DFT results

Crystal, Symmetry, System, experimental value, Functional, Remark, Result
film of zinc-blende ZnTe(110) on orthorhombic GeSe(001), -, -, -, r2SCAN+rVV10 with HSE06 band edges, -, valence offset (film less substrate) -0.44 eV; conduction offset (film less substrate) 0.26 eV
monoclinic Br₇SSb₃, Cm, -, -, r2SCAN+rVV10, -, energy above hull 34 meV/atom; cohesive energy 2.57 eV/atom; density 4.42 g/cm³; formation energy with spin-orbit coupling -0.580 eV/atom
orthorhombic FeLiO₄P, Cmcm, -, "FeLiO4P (olivine, Pnma): ordered moment 3.93 μB (single crystal, for Fe, 10 K, single-crystal neutron diffraction)", HSE06 hybrid DFT, -, sizes of the largest moments within atomic spheres (Fe) 3.46 μB
cubic Cl₆Fr₂LiLu, Fm3̄m, -, -, r2SCAN+rVV10, -, "electrons per atom (filled shells, Lu 5d) 1.8; electrons per atom (filled shells, Lu 4f) 14; band centre from the valence band top (filled shells, Lu 4f) -2.55 eV; electrons per atom (filled shells, Cl 3p) 5.6; band centre from the valence band top (filled shells, Cl 3p) -1.07 eV"
monoclinic InPd₆Pt, C2/m, -, -, r2SCAN meta-GGA, -, "electrons per atom (filled shells, In 5p) 1.9; band centre from the Fermi level (filled shells, In 5p) -3.60 eV"
tetragonal Pt₂ScSi₂, I4/mmm, fixed ScNi₂Si₂ cell, -, HISS, -, calculated band gap 0.00 eV
SmPdTl, P-62m, -, -, r2SCAN meta-GGA, -, plasma frequency 3.38 eV; rms Fermi velocity 3.85 ×10⁵ m/s; resistivity times mean free path 19.4 ×10⁻¹⁶ Ω m²; lowest plasma frequency 2.76 eV; highest plasma frequency 4.37 eV; resistivity times mean free path along best axis 11.2 ×10⁻¹⁶ Ω m²
MnTiSb2, P-3m1, -, -, AM05, doubtful: it includes the strain energy of another functional's geometry, formation energy -0.19 eV per atom
cubic TeZn, -, -, "band gap 2.2 eV (cubic, 298 K)", HSE06 hybrid DFT, -, calculated least direct gap 2.32 eV
Ag3Zn2In, Pmmn, -, -, r2SCAN meta-GGA, -, states at the Fermi level 0.23 per eV per atom
MnAgAu2, Fm-3m, -, -, r2SCAN meta-GGA, -, reflectance (450 nm) 55 %; reflectance (550 nm) 65 %; reflectance (633 nm) 72 %; reflectance (650 nm) 73 %
tetragonal AlHf₃In₂, P4/mmm, -, -, MACE-MPA-0 (machine-learned potential), -, bulk modulus 108 GPa
μ-Co₇Nb₆, -, -, -, r2SCAN meta-GGA, -, log moment slope with log volume 1.63; hydrostatic bulk modulus 199 GPa
hexagonal N₄Si₃, P6₃/m, "migration of the Br interstitial, β-phase, charge state +1", -, HSE06 hybrid DFT, -, migration barrier (along [0 0 1]) 0.40 eV
TlCu4S3, P4/mmm, -, -, "r2SCAN, from the optical spectrum", -, plasma energy of the free electrons 2.22 eV
triclinic Mo₅S₁₆, P1, -, -, r2SCAN+rVV10, -, bulk modulus 34 GPa